[DFT-r2SCAN] hexagonal PrCdGa (P6̄2m, hexagonal): fraction of incident sunlight absorbed by an opaque specimen = 42 %, daylight transmission at 10 nm thickness = 15 %, spectral extent of optical hyperbolicity = 0.00 eV, mean ε2 over 800–2500 nm (interband only, no Drude term) = 36
[r²SCAN with HSE06 band edges] rhombohedral CdGa₄As₄S (R3m, rhombohedral), nitrogen atom occupying a sulfur lattice site, growth conditions most conducive to defect formation: midgap formation energy = 1.42 eV
[DFT-PBEsol] triclinic CdAl₂SeTe₃ (P1, triclinic), ε_[010] = -1.5%, uniaxial: cell volume per atom = 30.0 Å^3/atom
[r²SCAN+rVV10] cubic Laves phase NbCo₂: elastic shear modulus = 92 GPa, modulus of elasticity = 242 GPa; vs measured: Young's modulus = 290 GPa (nanoindentation)
[r²SCAN+rVV10] TaRu(101) grown on Pd(111), fit 2: work per unit area to separate the interface into two free surfaces = 4.82 J m-2, shortest distance across the interface = 2.42 Å, Φ(film) − Φ(substrate) = -0.581 eV
[DFT-r2SCAN] tetragonal Ni₉IrGe₂ (P4/mmm, tetragonal): volume-specific absorption cross-section σ_abs/V of a small sphere in H₂O (400–700 nm) = 14 μm²/μm³, volume-specific absorption cross-section σ_abs/V of a small sphere in H₂O (700–1350 nm) = 3.0 μm²/μm³
[r²SCAN with HSE06 band edges] triclinic cadmium pyroborate (P1̄, triclinic), lithium atom occupying a cadmium lattice site, most favourable growth environment for this defect, position 2i, (x, y, z) = (0.23, 0.35, 0.09) (remark: further charges may be stable): formation energy at the VBM for charge state 0 = 1.77 eV, formation energy at the VBM for charge state -1 = 3.19 eV
[DFT-r2SCAN] tetragonal MgZr₂As₂ (P4/mbm, tetragonal): 4d-projected local density of states at the Fermi level per eV per zirconium atom = 0.59, 4s-projected local density of states at the Fermi level per eV per arsenic atom = 0.003, 4p-projected local density of states at the Fermi level per eV per arsenic atom = 0.043
[r²SCAN+rVV10] orthorhombic BaSr₃S₄ (Cmmm, orthorhombic): elastic shear modulus = 32.9 GPa, modulus of elasticity = 81.6 GPa, Poisson ratio = 0.24, mass density = 3.84 g/cc, bulk modulus under hydrostatic loading = 52.1 GPa, universal anisotropy index A^U = 0.67
[r²SCAN+rVV10 with HSE06 band edges] monoclinic Ac₃Si₂S₈I (C2/c, monoclinic), nitrogen atom occupying a sulfur lattice site, crystallographic site 8f, atomic coordinates (0.15, 0.1, 0.85) (remark: further charges may be stable): number of unpaired spins in charge state 0 = 1, number of unpaired spins in charge state -1 = 0.00
[DFT-r2SCAN] orthorhombic Ba₂Pt₂Sn (Immm, orthorhombic): computed E_g = 0.00 eV
[r²SCAN+rVV10] 1L-PtSe₂/VTe₂ interface: work per unit area to rigidly separate the interface = 0.298 J m-2, vertical distance between the monolayer and the surface = 3.41 Å, contact work function = 4.83 eV, vacuum-level shift ΔE_vac upon sheet adsorption = 0.130 eV
[DFT-r2SCAN] hexagonal Co₇Rh (P6̄m2, hexagonal): cell volume per atom = 11.2 Å^3/atom
[r²SCAN + SOC] C6H14ClNO3Zn (P-1): hole-band spin splitting = 0.00 meV, valence-band spin-splitting coefficient α = 0.00 eV Å, spin-orbit-induced spin splitting in the conduction band = 0.00 meV, conduction band spin splitting parameter α_c = 0.00 eV Å
[mBEEF] monoclinic Ta₂Pd₄Hg₃ (C2/m, monoclinic): density of electronic states g(E) within roughly 0.4 eV on either side of the Fermi level = 0.585 states/eV per atom
[r²SCAN+U] monoclinic TlPu(AsO₄)₂ (C2/m, monoclinic): closest As–O contact distance = 1.63 Å, closest Pu–O contact distance = 2.10 Å, closest Tl–O contact distance = 2.86 Å